HSE06 predicts that Bi2Se2Cl7 (#85) has a calculated band gap of 2.19 eV.
r2SCANh gives o-LiBH4 a formation energy of -0.38 eV per atom. Experimentally, LiBH4 (Pnma) has a formation enthalpy of -184.72 kJ/mol (298 K).
rSCAN gives SrAgAs (#109) (remark: doubtful: it includes the strain energy of another functional's geometry) a formation energy of -0.83 eV per atom.
HSE06 with spin–orbit coupling gives valence-band holes in KAuF4 (#140) (remark: The holes are so heavy that they may hop rather than move in bands, which the calculation assumes) a Seebeck coefficient at 600 K (doping 1e+18 per cm³) of 849 μV/K, a Seebeck coefficient at 600 K (doping 1e+19 per cm³) of 650 μV/K, a Seebeck coefficient at 600 K (doping 1e+20 per cm³) of 452 μV/K and a Seebeck coefficient at 600 K (doping 1e+21 per cm³) of 251 μV/K.
r2SCAN predicts that Sc3CuSi2 (Pnma) has an electrons per atom (filled shells, Sc 3d) of 1.8, a band centre from the Fermi level (filled shells, Sc 3d) of -1.76 eV, an electrons per atom (filled shells, Cu 3d) of 9.6, a band centre from the Fermi level (filled shells, Cu 3d) of -3.91 eV, an electrons per atom (filled shells, Si 3p) of 3.5 and a band centre from the Fermi level (filled shells, Si 3p) of -2.52 eV.
vdW-DF2 gives hcp Al (under uniaxial strain of +1.6% in the [0001] direction) a volume of 17.7 Å³ per atom. In experiments on unstrained Al (Fm-3m), the volume is 16.60 Å³/atom (diffraction).
HSE06 gives SrIrSiN (#129) a calculated band gap of 0.00 eV.
r2SCAN gives AgZnAsO4 (#82) a nearest neighbours (As–O) of 1.69 Å, a nearest neighbours (Zn–O) of 1.94 Å and a nearest neighbours (Ag–O) of 2.39 Å.